With MS0, we obtain for NiO [R-3m] (uniaxial strain ε = -0.75% along [11-20]) a largest spin moment on one atom of 1.599 μB. As measured, unstrained NiO (NaCl type, rhombohedrally distorted, R-3m) has an ordered moment of 1.8 μB (for Ni). Calculations on ordered CrIn0.5Ga0.5O4 [Imm2] (fixed Mo2InGaO8 cell) with DFT-HSE06 yield a largest spin moment on one atom of 1.710 μB. With rSCAN, we obtain for trirutile Fe2TeO6 a largest spin moment on one atom of 4.169 μB. When Fe2TeO6 (P42/mnm) is measured, the ordered moment is 4.19 μB (powder, for Fe, 4.2 K, neutron diffraction). Calculations on MnAt2 [C2/m] with BEEF-vdW yield a largest spin moment on one atom of 4.379 μB. Calculations on V5Cs2O13 [I4mm] with DFT-r2SCAN yield a largest spin moment on one atom of 0.603 μB. Calculations on CrAuS2 [R-3m] (+2% biaxial (10-10) strain at constant perpendicular cell length) with r²SCAN+rVV10 yield a largest spin moment on one atom of 2.923 μB. With DSH, we obtain for BaVI4 [P2/m] a largest spin moment on one atom of 2.741 μB. With HLE16, we obtain for BaCa5Ir2O12 [P1] a largest spin moment on one atom of 1.533 μB. With r²SCAN+D3(BJ), we obtain for VCa5O6 [C2/m] (uniaxial strain ε = -2% along [010]) (remark: not the ground state) a largest spin moment on one atom of 2.408 μB. With r²SCAN+rVV10, we obtain for a sheet of CrSCl (parallel bilayer, Cl-on-Cr stacking) a largest spin moment on one atom of 2.919 μB and a binding energy of the two layers of 0.234 J/m². Calculations on MnNaRb2F6 [I4/mmm] with DFT-r2SCAN yield a largest spin moment on one atom of 3.435 μB. With DFT-PBEsol, we obtain for the (101) surface of MnAu4Ag [P4/mmm] (9.4 Å film) (remark: not the ground state) a largest spin moment on one atom of 4.039 μB. Calculations on CdCr2Te4 [Fd-3m] with HSE03 yield a largest spin moment on one atom of 3.278 μB. Calculations on GeMn2F6 [P-31m] with HLE17 yield a largest spin moment on one atom of 4.708 μB. Calculations on N substituting for S in SrTlSCl [R3m] (1 in 7) with r²SCAN+rVV10 (remark: doubtful: differences from other cells or methods may come from unequal k-meshes, smearings or other settings) yield a largest spin moment on one atom of 0.795 μB. With r²SCAN+D3(BJ), we obtain for C12H12Br2Cl2CuN2 [P-1] (+3% biaxial (001) strain at constant perpendicular cell length) a largest spin moment on one atom of 0.544 μB. With DFT (LDA), we obtain for RuBr3 [C2/m] a largest spin moment on one atom of 0.735 μB. Experimentally, RuBr3 (BiI3-type honeycomb, R-3) has an ordered moment of 0.74 μB (for Ru, 3 K, neutron powder diffraction). Calculations on CrAs2 [Pnnm] with rSCAN (remark: not the ground state) yield a largest spin moment on one atom of 3.071 μB. With HSE12s, we obtain for wolframite-type MoNiO4 (ε_biax = +2% in the (010) plane) (remark: not the ground state) a largest spin moment on one atom of 1.811 μB, an energy relative to the unstrained cell of 7.591 meV/atom and a mean in-plane stress, positive in tension of 5.666 GPa. As measured, unstrained MoNiO4 (C2/m) has an ordered moment of 1.45 μB (for Ni, 1.5 K, neutron powder diffraction). With BEEF-vdW, we obtain for a neutral tellurium-on-cobalt antisite (Te_Co) (next to 2 Br and 4 Te) in ordered CoTeCl0.5Br0.5 [Pmm2] (24-site supercell) a largest spin moment on one atom of 0.008 μB. With vdW-DF2, we obtain for FeAsO4 [Pmn21] (remark: not the ground state) a largest spin moment on one atom of 3.970 μB. Experiment gives FeAsO4 (P21/c) an ordered moment of 4.01 μB (for Fe, 4.2 K, time-of-flight neutron powder diffraction). Calculations on V2Ti2O7 [Fd-3m] (on the lattice of Al2Ti2O7) with DFT-r2SCAN (remark: doubtful: two programs disagree under PBEsol) yield a largest spin moment on one atom of 1.923 μB. Calculations on GeCu2O4 [Fddd] with LAK (remark: not the ground state) yield a largest spin moment on one atom of 0.696 μB. Experimentally, GeCu2O4 (I41/amd) has an ordered moment of 0.89 μB (for Cu, 2 K, neutron powder diffraction). With PBEsol+U, we obtain for CrLiS2 [C2/m] a largest spin moment on one atom of 2.806 μB. Experiment gives CrLiS2 (phase not stated) an ordered moment of 2.26 μB (for Cr, 4.2 K).